Computed values

Tm2GeTe4 in P4122, no. 91 by r²SCAN+rVV10 -> volume per atom 31.4 Å³/atom
TaPd5Zn in P4/mmm by r²SCAN -> bulk modulus K 171 GPa
CdBi2O in P2/m, no. 10, wavelength: 633, thickness: 10 by r²SCAN -> total solar absorptance of a smooth, flat surface 29 %, visible light transmittance of a film 10 nm thick 15 %, width of the hyperbolic energy window 0.00 eV, polarization contrast in reflectance at 633 nm 6 points, average C_abs/V of a small sphere in water (λ = 400–700 nm) 10.8 μm² per μm³, average C_abs/V of a small sphere in water (λ = 700–1350 nm) 2.2 μm² per μm³
Fm-3m GeTe(100)/Pm-3m Ca3SnO(100) interface by r²SCAN+rVV10 with HSE06 band edges -> hole barrier from GeTe into Ca3SnO -1.03 eV, electron barrier from Ca3SnO into GeTe -0.98 eV
ordered Hf2In2.5Al0.5 in P4/m, no. 83 by r²SCAN -> magnitude of the Al quadrupole coupling constant 14.4 MHz, highest Al NQR frequency 4.31 MHz
I4/mmm WSi2(001) on a P-4m2 CdZnTe2(001) [zincblende (100)] substrate by r²SCAN+rVV10 -> minimum interfacial distance 2.59 angstrom, dipole-induced potential shift at the interface 0.29 eV
MgZn3Zr4Rh4 in I4mm by r²SCAN+rVV10 -> density of states within about 0.4 eV of the Fermi energy 0.581 states/eV per atom, ΔH_mix relative to MgZrRh (P4/nmm) and ZnZrRh (P4/nmm) 0.160 meV per atom
Ti2As in I4/mmm, no. 139 by r²SCAN -> net magnetization 0.00 μB per atom
BaCaCuO3 in C2/m, no. 12, T = 600 K by r²SCAN -> lattice thermal conductivity κL of an individual 100 nm crystallite along the a axis 1.9 W m-1 K-1, lattice contribution to the thermal conductivity along b within one grain of size 100 nm 2.4 W m-1 K-1, intragrain lattice thermal conductivity along c for a grain size of 100 nm 1.4 W m-1 K-1
amorphous Ta-Zr-La-O (cation ratio Ta:Zr:La = 63:26:11) by r²SCAN+rVV10 (remark: a learned potential made the glass) -> density 7.178 g/cm³, Young's modulus E 110.161 GPa, average cation CN 6.223, average distance between bonded atoms 2.096 angstrom, formation energy -3.274 eV/atom
Y2SiTe in R-3m, no. 166 by r²SCAN+rVV10 -> perceptual lightness L* 66, CIELAB red-green coordinate a* 2, CIE 1976 b* coordinate 3, C* value in CIELAB color space 4
matlockite-type gadolinium oxychloride, T = 600 K by r²SCAN -> frequency at which the normalised accumulated lattice thermal conductivity for 100 nm crystallites reaches 50% 102 cm-1, frequency at which the normalised accumulated lattice thermal conductivity for 100 nm crystallites reaches 90% 425 cm-1
ReNbB2 in Amm2, no. 38 by PET-OMat-S (machine-learned potential) -> G_Hill 146.1 GPa, Hill-averaged Young's modulus 372.9 GPa, Voigt-Reuss-Hill Poisson ratio ν_VRH 0.276, speed of sound (longitudinal, polycrystalline) 6.392 km/s, S-wave velocity of the polycrystalline material 3.554 km/s, Debye temperature from elastic wave velocities 533.2 K
Fe5RhAl6 in P2/m, no. 10 by r²SCAN -> net magnetization 0.56 μB per atom
RbCa2IO6 in Pnnm, no. 58 by r²SCAN -> average QTAIM atomic volume of Rb 23.8 Å³, average QTAIM atomic volume of Ca 12.8 Å³, average QTAIM atomic volume of I 8.4 Å³, average QTAIM atomic volume of O 15.4 Å³
Ir3Sn2Ge2 in C2/m by r²SCAN -> mean ε2 over 800–2500 nm (interband only, no Drude term) 33
Si2BP in I-42d by r²SCAN -> formation energy from the elements -0.20 eV/atom
ordered NiGa0.5Al0.5 in P4/mmm, no. 123 by r²SCAN -> perceptual lightness L* 67, CIELAB red-green coordinate a* -1, CIE 1976 b* coordinate -10, C* value in CIELAB color space 10
Ba3Zr2O6 in I4/mmm, no. 139 by r²SCAN -> Ba 5d partial density of states at the Fermi level per eV per Ba atom 0.068, Zr 4d partial density of states at the Fermi level per eV per Zr atom 0.38, O 2p partial density of states at the Fermi level per eV per O atom 0.011
SrGe2P2 in P42mc, no. 105, S dopant on a P site, under the most favorable growth conditions for the defect by r²SCAN with HSE06 band edges -> defect formation energy at the valence band maximum (q = +1) 1.05 eV, defect formation energy at the valence band maximum (q = 0) 2.16 eV
2H-aluminum nitride, pair made of a C dopant on a N site and a Ga dopant on an Al site by r²SCAN (remark: C_N–Ga_Al(+5) may not be converged) -> metastable charge-state transition level (4+/5+) referenced to the VBM -0.40 eV
KC3O4N3 in C2/m, holes by HSE06 + SOC -> S (600 K, doping 1e+18 cm⁻³) 607 uV/K, S (600 K, doping 1e+19 cm⁻³) 410 uV/K, S (600 K, doping 1e+20 cm⁻³) 219 uV/K, S (600 K, doping 1e+21 cm⁻³) 71 uV/K
Sr5Au2O8 in I4/mmm, no. 139 by r²SCAN -> EFG Vzz (O) 13.9 ×10²¹ V/m², electric field gradient asymmetry η at the oxygen nucleus 0.10, magnitude of the O quadrupole coupling constant 8.62 MHz, highest O NQR frequency 2.58 MHz
P4/mmm Ba2Nb5O9(001) on a R3m BaTiO3(11-20) substrate by r²SCAN+rVV10 -> minimum interfacial distance 2.03 angstrom, dipole-induced potential shift at the interface -0.67 eV
AuSn3Te2 in I4/mmm by r²SCAN+rVV10 -> reflectance dip wavelength 630 nm, R at the reflectance dip 66 %
KTa(PO4)2 in P-3 by r²SCAN -> average QTAIM atomic volume of K 22.1 Å³, average QTAIM atomic volume of Ta 8.8 Å³, average QTAIM atomic volume of P 2.9 Å³, average QTAIM atomic volume of O 17.0 Å³
MnCoB2 in Pmc21 by r²SCAN + SOC -> MAE per unit volume 0.22 MJ/m³, anisotropy energy E_ani 0.043 meV per magnetic atom, magnetic hardness parameter κ 0.62, theoretical limit of the magnetic energy product (BH)_max 140 kJ/m³, μ₀M_spin 0.84 T [measured: Co0.5Mn0.5B (alloy, Pnma): saturation moment per atom 0.4245 μB (VSM)]
Na3YPu2Te6 in C2/m by r²SCAN+rVV10 -> energy above the hull (EAH) 0.0 meV per atom, E_coh per atom 3.95 eV/atom, density 6.10 g/cm³, energy of formation including the spin-orbit interaction -1.416 eV/atom
Co5SnAs2 in Immm by HSE12s -> net magnetization 1.42 μB per atom
β1-Cu3Al, single barium impurity atom by r²SCAN (remark: it replaces Al) -> ΔH_sol at saturation 4.66 eV, ΔV 24.6 Å³ per solute atom
FeSi-type RuGe, Se dopant on a Ru site, sublattice concentration 1/16 by BLYP (remark: doubtful: it includes the strain energy of another functional's geometry) -> substitution energy 2.71 eV
In6AlP7 in R3m, no. 160 by GW (G0W0@r²SCAN) -> calculated VBM–CBM gap 1.58 eV